First-principles data

Li3Al2 (R-3m) was studied in HSEsol, where its lattice constant a equals 4.415 Å and its lattice constant c equals 14.113 Å. In the lab, Li3Al2 (R-3m) shows a = 4.482, c = 14.18 Å (powder X-ray diffraction).

PdInSb (P4/nmm) was studied in r2SCAN (remark: doubtful), where its Drude plasma energy (along c) equals 4.477 eV.

Lu2Ru2O7 (Fd-3m) was studied in r2SCAN, where its elastic constant (C11) equals 359 GPa, its elastic constant (C12) equals 145 GPa and its elastic constant (C44) equals 94.0 GPa.

Within M05, CsLaTe2 (R3m) is found to have a computed smallest direct gap of 3.751 eV.

Ti2S3 (P6_3/mmc) was studied in r2SCAN (remark: the magnetic order is undecided), where its net moment equals 0.00 μB per atom.

Within DD-RSH-CAM, Al4CO4 (Cmc21) is found to have a computed band gap of 6.71 eV.

the tetragonal BaZrN2(001)/tetragonal Cu2CdGeSe4(001) heterojunction was studied in r²SCAN+rVV10 with HSE06 band edges, where its valence offset (film less substrate) equals 0.657 eV and its conduction offset (film less substrate) equals 1.81 eV.

Within r2SCAN, LiYb2OsO6 (P2_1/c) is found to have a mean electron mass of 14.00 electron masses.